According to r2SCAN+rVV10, BI3 (P63/m) (remark: without LO-TO splitting) has a maximum zone-center phonon frequency (no LO-TO splitting) of 684 cm⁻¹. According to DFT-PBEsol, GaAgPdBa (R3m, rhombohedral) (remark: without LO-TO splitting) has a maximum zone-center phonon frequency (no LO-TO splitting) of 184 cm⁻¹. At the DFT-r2SCAN level, LiInC$_{2}$N$_{4}$ (Pbcn, orthorhombic) (remark: without LO-TO splitting) shows a maximum zone-center phonon frequency (no LO-TO splitting) of 2259 cm⁻¹. According to DFT-HSE06, Nb3MoC4 (I4/mmm) (remark: without LO-TO splitting) has a maximum zone-center phonon frequency (no LO-TO splitting) of 623 cm⁻¹. According to PBEsol+U, MoTaO$_{4}$ (Cmmm, orthorhombic) (remark: has imaginary modes; without LO-TO splitting) has a maximum zone-center phonon frequency (no LO-TO splitting) of 795 cm⁻¹. According to PET-MAD-S 1.6 (machine-learned potential), Sn$_{4}$SiGe$_{3}$ (Pmm2, orthorhombic) (+2.25% [001]/[100] shear strain) (remark: without LO-TO splitting) has a maximum zone-center phonon frequency (no LO-TO splitting) of 343 cm⁻¹. According to N12, BeS$_{2}$ (Pa$\bar{3}$, cubic) (remark: without LO-TO splitting) has a maximum zone-center phonon frequency (no LO-TO splitting) of 516 cm⁻¹. At the DFT-PBEsol level, cubic ZrMnF$_{6}$ (Fm$\bar{3}$m, cubic) (+0.5% (001) biaxial strain) (remark: without LO-TO splitting) shows a maximum zone-center phonon frequency (no LO-TO splitting) of 622 cm⁻¹. At the DFT-r2SCAN level, TiMoN2 (P4/mmm) (remark: has imaginary modes; without LO-TO splitting) shows a maximum zone-center phonon frequency (no LO-TO splitting) of 522 cm⁻¹. According to DFT-PBEsol, Y2C3N6 (C2/m) (+1.2% biaxial strain in the (001) plane) (remark: without LO-TO splitting) has a maximum zone-center phonon frequency (no LO-TO splitting) of 2073 cm⁻¹. According to DFT-r2SCAN, Co$_{7}$Fe$_{9}$ (Pm$\bar{3}$m, cubic) (remark: without LO-TO splitting) has a maximum zone-center phonon frequency (no LO-TO splitting) of 319 cm⁻¹. According to PET-OMAD-S (machine-learned potential), ZnPt$_{2}$ScLa (I$\bar{4}$m2, tetragonal) (+3% (001) biaxial strain) (remark: without LO-TO splitting) has a maximum zone-center phonon frequency (no LO-TO splitting) of 234 cm⁻¹. At the DFT-r2SCAN level, spinel Cu$_{2}$GeO$_{4}$ (I4$_{1}$/amd, tetragonal) (remark: without LO-TO splitting) shows a maximum zone-center phonon frequency (no LO-TO splitting) of 783 cm⁻¹. At the r2SCAN+D3(BJ) level, Al$_{2}$Sr$_{3}$As$_{4}$ (C2/c, monoclinic) (remark: without LO-TO splitting) shows a maximum zone-center phonon frequency (no LO-TO splitting) of 353 cm⁻¹. According to DFT-HSE06, L21 SnFeCo$_{2}$ (remark: without LO-TO splitting) has a maximum zone-center phonon frequency (no LO-TO splitting) of 227 cm⁻¹. According to r2SCAN+U, NiZnMg$_{14}$O$_{16}$ (P4/mmm, tetragonal) (remark: without LO-TO splitting) has a maximum zone-center phonon frequency (no LO-TO splitting) of 629 cm⁻¹. When PbTe (Fm-3m) is measured, the highest zone-centre phonon is 25.81 cm⁻¹ (rocksalt, single crystal, 100 K, inelastic neutron scattering). At the vdW-DF-cx level, altaite (PbTe) (remark: without LO-TO splitting) shows a maximum zone-center phonon frequency (no LO-TO splitting) of 46 cm⁻¹. At the r2SCAN+U level, Fe$_{12}$O$_{13}$ (P1, triclinic) (remark: without LO-TO splitting) shows a maximum zone-center phonon frequency (no LO-TO splitting) of 533 cm⁻¹. At the DFT-PBEsol level, Al$_{3}$ZnY$_{4}$ (P4/mmm, tetragonal) (remark: without LO-TO splitting) shows a maximum zone-center phonon frequency (no LO-TO splitting) of 277 cm⁻¹. According to DFT-r2SCAN, MgY$_{2}$GeO$_{6}$ (R$\bar{3}$, rhombohedral) (remark: without LO-TO splitting) has a maximum zone-center phonon frequency (no LO-TO splitting) of 735 cm⁻¹. At the DFT-PBEsol level, WNbSiC$_{3}$ (P3m1, trigonal) (remark: without LO-TO splitting) shows a maximum zone-center phonon frequency (no LO-TO splitting) of 740 cm⁻¹. At the DFT-r2SCAN level, AlCuNi (Cmcm, orthorhombic) (+2.4% (010) biaxial strain) (remark: without LO-TO splitting) shows a maximum zone-center phonon frequency (no LO-TO splitting) of 346 cm⁻¹. Measurements on BP (F-43m) find a highest zone-centre phonon of 794 cm⁻¹ (zinc blende, 300 K, Raman scattering). At the PET-MAD, harmonic, on a structure that the potential relaxed and DFT didn't level, zinc-blende BP (F-43m) (remark: without LO-TO splitting) shows a maximum zone-center phonon frequency (no LO-TO splitting) of 802 cm⁻¹. At the DFT-r2SCAN level, GaCd$_{2}$LiS$_{4}$ (I$\bar{4}$2m, tetragonal) (+3% biaxial strain in (001), no Poisson relaxation) (remark: without LO-TO splitting) shows a maximum zone-center phonon frequency (no LO-TO splitting) of 320 cm⁻¹.